DFT results

Task: estimate the G0W0 from r²SCAN result for zinc diphosphide (ZnP2) (space group P4_12_12, tetragonal).
Answer: calculated Eg^G₀W₀ 2.24 eV
In the lab, ZnP2 (P41212) shows a band gap of 2.18 eV (single crystal, 293 K).